| crystal | space group | case | functional | remark | result | measured |
|---|---|---|---|---|---|---|
| InGaTe5 | I-4 | - | PET-OMAD-S (machine-learned potential) | - | K0 24 GPa | - |
| RbAgF₃ | #140 | conduction-band electrons | r2SCAN+SOC | The undoped crystal's own electrons and holes change the coefficient by 10 μV/K or more up to 10²¹ per cm³ at 300 K, up to 10²¹ at 600 K and up to 10²¹ at 900 K, and the second set's often at heavier doping and lower temperature too. Those values hang on the overlap, and on giving electrons and holes the same relaxation time. r2SCAN can close a real gap. HSE06 gives these bands no gap | thermopower at room temperature for a doping level of 1e+18 cm⁻³ -9 uV/K; thermopower at room temperature for a doping level of 1e+19 cm⁻³ -9 uV/K; thermopower at room temperature for a doping level of 1e+20 cm⁻³ -9 uV/K; thermopower at room temperature for a doping level of 1e+21 cm⁻³ -5 uV/K | - |
| Co₁₇Al₁₅ | #123 | - | r²SCAN | - | average volume per atom 11.3 Å3/atom | - |
| amorphous Hf0.6Ta0.4O2.2 on 4H-SiC | - | - | r²SCAN | a learned potential made the glass | insulator density 7.970 g/cm3; ε_inf (insulator) 3.970 | - |
| La₃Cu₄Zn₂ | #12 | - | r²SCAN | - | unscreened intraband plasma energy 4.45 eV; lowest bare plasma energy over all polarisations 3.71 eV; lowest plasmon energy 11.87 eV; plasmonic quality factor −ε1/ε2 at 633 nm 1.7; solar-weighted absorptance of an optically thick sample 29 %; fraction of daylight transmitted by a 10-nm-thick film 45 % | - |
| La₅Y₃Se₈ | #166 | - | r2SCAN+rVV10 | - | ρ × λ (worst axis) 14.5 ×10⁻¹⁶ Ω m² | - |
| TlAgF4 | C2/c | - | derived from G₀W₀@HSE06 | - | Eg(G0W0) − Eg(HSE06) 1.52 eV | - |
| Tl₂Sn(PO₄)₂ | #147 | - | r²SCAN | - | average volume per atom 16.0 Å3/atom | - |
| CeRhSi₃ | #107 | - | r²SCAN | - | shear elastic modulus 64.7 GPa; Young's modulus 165 GPa; Poisson's coefficient ν 0.27; calculated density 6.22 g/cm3; bulk modulus 120 GPa; Ranganathan–Ostoja-Starzewski anisotropy index 0.01 | - |
| MnSnGeO₆ | #102 | - | r2SCAN+U | - | hull distance 42 meV atom⁻¹; calculated density 6.19 g/cm3; energy of formation including the spin-orbit interaction -1.866 eV per atom | - |
| HgAs2 | C2/m | - | HSE06 | - | calculated VBM–CBM gap 0.00 eV | - |
| Pd₅ZnBi | #123 | - | HSE06 | doubtful: it includes the strain energy of another functional's geometry | formation energy from the elements -0.46 eV per atom | - |
| Ti2MoGe2Si4 | C222 | -0.75% biaxial strain in the (100) plane | AM05 | - | DOS near EF (about ±0.2 eV) 0.292 states/eV per atom | - |
| Nb₄VN₅ | #187 | neutral vanadium vacancy (Vac_V), 40-atom host supercell, chemical potentials taken from the elemental phases | r²SCAN | - | defect formation energy 3.97 eV | - |
| Ca2ZnAsN | P21/m | - | r2SCAN+SOC | The undoped crystal's own electrons and holes change the coefficient by 10 μV/K or more up to 10¹⁸ per cm³ at 900 K, and the second set's often at heavier doping and lower temperature too. Those values hang on the gap, and on giving electrons and holes the same relaxation time. r2SCAN usually makes a gap too narrow. HSE06 gives these bands a gap of 1.45 eV | Seebeck coefficient S of the undoped material at 600 K 505 uV/K; Seebeck coefficient S of the undoped material at 900 K 364 uV/K | - |
| YAlO₃ (yttrium orthoaluminate) | #63 | (100) surface plane, outermost layer 2 O, subsurface Y | r²SCAN | - | depth of empty surface states below the conduction band minimum 0.44 eV; azimuthally averaged tensile surface stress 1.0 N/m | - |
| Cs2NaErF6 | Fm-3m | electrons | HSE06 | - | thermopower at 600 K for a doping level of 1e+18 cm⁻³ -481 uV/K; thermopower at 600 K for a doping level of 1e+19 cm⁻³ -285 uV/K; thermopower at 600 K for a doping level of 1e+20 cm⁻³ -115 uV/K | - |
| SrLaAlTiO₆ | #216 | - | r²SCAN | - | calculated density 5.81 g/cm3; energy relative to competing phases 12 meV atom⁻¹; cohesion energy 6.63 eV per atom | - |
| Ge₂Si | #5 | - | r²SCAN | - | total magnetic moment per atom 0.00 μB per atom | - |
| Y₃Ag₃TeS₈ | #166 | holes in the valence band | r2SCAN+SOC | - | highest power factor normalised by the relaxation time at room temperature 14 ×10¹⁰ W/(m K² s); highest power factor normalised by the relaxation time at 600 K 42 ×10¹⁰ W/(m K² s); highest power factor normalised by the relaxation time at 900 K 69 ×10¹⁰ W/(m K² s) | - |
| SrMg2V2O8 | I41cd | - | r²SCAN | - | per-atom electron population of the occupied V(3d) states 2.9; vanadium 3d band centre (filled states only, valence band top at zero) -2.91 eV; per-atom electron population of the occupied O(2p) states 5.0; oxygen 2p band centre (filled states only, valence band top at zero) -1.86 eV | - |
| BaPt2Au | R-3m | - | r²SCAN | - | Vzz(Ba) -14.0 ×10²¹ V/m²; EFG asymmetry parameter η at the Ba site 0.00; magnitude of CQ(Ba) 79.9 MHz; highest-frequency Ba NQR line 39.9 MHz | - |
| SrPrCoO₄ | #107 | - | r2SCAN+U | 4f levels left out | calculated lowest direct bandgap 1.78 eV | - |
| Cu3CoO6 | Cmmm | - | r2SCAN+U | - | Fermi-level DOS projected onto Cu 3d orbitals (per eV per Cu atom) 0.21; Fermi-level DOS projected onto Co 3d orbitals (per eV per Co atom) 0.20; Fermi-level DOS projected onto O 2p orbitals (per eV per O atom) 0.20 | - |
| Na₄Al₃Ge₃O₁₂I sodalite | - | - | r²SCAN | - | average volume per atom 16.8 Å3/atom | volume 16.79 Å³/atom (diffraction) |
| CsInBr₂ | #166 | - | PET-OMAD-S (machine-learned potential) | - | min. optical phonon freq. at Γ (imag. as negative) 34.15 cm^-1 | - |
| vertical MoSi₂N₄/WSTe heterostructure of monolayers | - | - | HSE06 with r2SCAN's spin-orbit shift | - | calculated Eg(bottom layer) 1.65 eV; calculated Eg(top layer) 2.40 eV | - |
| Cu₂CdSiTeSe₃ | #8 | - | r²SCAN | - | specific isochoric heat capacity cv at T = 298 K 0.297 J g⁻¹ K⁻¹ | - |
| SbS24Cl3 | R3m | - | r2SCAN+rVV10 | - | Vzz(Sb) -26.0 ×10²¹ V/m²; EFG asymmetry parameter η at the Sb site 0.00; magnitude of CQ(Sb) 342 MHz; highest-frequency Sb NQR line 103 MHz; Vzz(Cl) 19.7 ×10²¹ V/m²; EFG asymmetry parameter η at the Cl site 0.02 | - |
| Al₅NPAs₃ | #160 | under an applied pressure of 1.5 GPa | r²SCAN | - | average volume per atom 19.4 Å3/atom | - |
| Ca₂MgSb₂ | #36 | - | r2SCAN+rVV10 | - | shear elastic modulus 23.1 GPa; Young's modulus 57.1 GPa; Poisson's coefficient ν 0.23; calculated density 3.90 g/cm3; bulk modulus 30.8 GPa; Ranganathan–Ostoja-Starzewski anisotropy index 1.7 | - |
| KLi₂TlF₆ | #146 | - | r²SCAN | - | hull distance 54 meV atom⁻¹; cohesion energy 3.80 eV per atom; calculated density 4.87 g/cm3; energy of formation including the spin-orbit interaction -2.652 eV per atom | - |